Computed values

| crystal | space group | system | method | remark | result | experiment |
|---|---|---|---|---|---|---|
| Co$_5$(TeO$_3$)$_4$Br$_2$ | C2/c | - | r²SCAN+U+rVV10 | - | electron mass within layers 9.1 m_e; electron density of states mass 7.6 m_e; effective density of conduction states at 300 K 5.3e+20 per cm³; distance to the next conduction band of its spin 0.00 eV; hole mass 6.1 m_e; hole mass within layers 5.5 m_e | - |
| bixbyite scandium oxide | - | interstitial As diffusion, q=-1 | DFT (r2SCAN) | - | migration barrier (in all three dimensions) 1.16 eV | - |
| ScIr$_3$B | Pm$\bar{3}$m | - | PBEsol+SOC | - | superconducting gap 0.023 meV; London penetration depth 57 nm; coherence length 3000 nm; Sommerfeld coefficient with phonon enhancement 7.0 mJ/(K² mol of formula units); states of both spins at Fermi level 0.44 per eV per atom; plasma energy 4.0 eV | - |
| glassy Ta$_{0.87}$Te$_{0.13}$O$_{2.435}$ | - | - | r²SCAN+rVV10 | a learned potential made the glass; this method failed its lab check; its conductivities tend to be low | Allen-Feldman thermal conductivity (600 K) 0.726 W/(m K) | - |
| EuOI (europium oxyiodide) | P4/nmm | - | r²SCAN+rVV10 | - | bulk over shear modulus 1.68; longitudinal sound speed 2.98 km/s; transverse sound speed 1.72 km/s; mean sound speed 1.91 km/s; Debye temperature 195 K; minimum lattice thermal conductivity 0.42 W/(m K) | - |
| Pt$_5$AlSn | P4/mmm | - | DFT (r2SCAN) | - | wavelength (dip in reflectance) 540 nm; reflectance (dip in reflectance) 60 % | - |
| SrCuSbTe$_3$ | P2$_1$/m | - | r²SCAN+SOC | The undoped crystal's own electrons and holes change the coefficient by 10 μV/K or more up to 10¹⁹ per cm³ at 600 K and up to 10²⁰ at 900 K, and the second set's often at heavier doping and lower temperature too. Those values, of which some even have their sign reversed, hang on the gap, and on giving electrons and holes the same relaxation time. r2SCAN usually makes a gap too narrow. HSE06 gives these bands a gap of 0.89 eV | undoped conductivity over relaxation time (300 K) 0.00077 ×10¹⁸ per Ω m s; undoped conductivity over relaxation time (600 K) 0.12 ×10¹⁸ per Ω m s; undoped conductivity over relaxation time (900 K) 0.72 ×10¹⁸ per Ω m s | - |
| Mg2Sn2P3As | C2 | +2.25% biaxial strain in the (001) plane | DFT (PBEsol) | without LO-TO splitting | top optical phonon 342 cm⁻¹ | - |
| ordered CuGa$_{0.5}$Al$_{0.5}$S$_{1.5}$Se$_{0.5}$ | P1 | - | PET-MAD-S 1.6 (machine-learned potential) | - | lowest optical phonon at the zone centre (negative if imaginary) 66.10 cm⁻¹ | - |
| Sc$_6$S$_2$Se$_2$Te$_5$ | C2/m | pressurized to 1 GPa | HSE06+D3 | - | volume 26.4 Å³ per atom | - |
| Y$_5$Al | P4/mmm | - | DFT (r2SCAN) | - | density 4.31 g/cm³ | - |
| NbSb | P2$_1$3 | - | DFT (r2SCAN) | - | nearest neighbours (Nb–Sb) 2.77 Å | - |
| GaPbIO$_6$ | P312 | - | GW (G0W0 from HSE06) | - | calculated smallest direct gap 4.837 eV | - |
| Ba3Ge5 | Cmcm | - | DFT (r2SCAN) | - | resistivity at 300 K 120.0 μΩ cm | - |
| α-Ta (110)/cubic LaAlO$_3$ (110) | - | - | r²SCAN+rVV10 with HSE06 band edges | this method failed a lab check: a barrier's change between two metals on one substrate | electron barrier 0.46 eV; hole barrier 4.41 eV | - |
| Sc$_3$CoC$_4$ deposited on Si (001) | - | - | DFT (r2SCAN) | - | interface energy 0.34 J/m² | - |
| YGaOSe$_2$ | P4/nmm | - | hybrid DFT (HSE06) | - | lowest optical phonon at the zone centre (negative if imaginary) -128.3 cm⁻¹ | - |
| LaBiS3 | P21/m | holes | r²SCAN+SOC | The undoped crystal's own electrons and holes change the coefficient by 10 μV/K or more up to 10¹⁸ per cm³ at 900 K, and the second set's often at heavier doping and lower temperature too. Those values hang on the gap, and on giving electrons and holes the same relaxation time. r2SCAN usually makes a gap too narrow. HSE06 gives these bands a gap of 1.32 eV | Seebeck coefficient at 600 K (doping 1e+18 per cm³) 663 μV/K; Seebeck coefficient at 600 K (doping 1e+19 per cm³) 465 μV/K; Seebeck coefficient at 600 K (doping 1e+20 per cm³) 267 μV/K; Seebeck coefficient at 600 K (doping 1e+21 per cm³) 77 μV/K | - |
| Y2Ni7 | R-3m | - | r²SCAN+SOC | - | spin magnetisation 0.16 T | saturation moment per atom 0.06244 μB (3-layer polytype, polycrystal, 5 K, magnetisation to 9 T) |
| SrSnO3 | P63/mmc | - | DFT (r2SCAN) | - | net moment 0.00 μB per atom | - |
| FePt$_6$Au | P4/mmm | - | r²SCAN+SOC | - | magnetic anisotropy constant 1.28 MJ/m³; magnetic anisotropy energy 0.97 meV per magnetic atom; magnetic anisotropy field 6.4 T; magnetic hardness parameter 2.54; bound on the energy product 49 kJ/m³; spin magnetisation 0.50 T | - |
| SrCuMnS$_3$ | P2$_1$/m | - | DFT (r2SCAN) | - | density 4.23 g/cm³ | - |
| C$_7$H$_5$F$_2$NO | P2$_1$/c | - | r²SCAN+rVV10 | - | electrons per atom (filled shells, C 2p) 2.6; band centre from the valence band top (filled shells, C 2p) -4.78 eV; electrons per atom (filled shells, H 1s) 0.6; band centre from the valence band top (filled shells, H 1s) -6.09 eV; electrons per atom (filled shells, O 2p) 4.7; band centre from the valence band top (filled shells, O 2p) -2.60 eV | - |
| InP$_3$O$_9$ (indium metaphosphate) | Cc | - | DFT (r2SCAN) | - | elastic constant (C44) 36.8 GPa; elastic constant (C55) 31.7 GPa; elastic constant (C66) 47.3 GPa; elastic constant (C15) -14.6 GPa; elastic constant (C25) -4.8 GPa; elastic constant (C35) -5.4 GPa | - |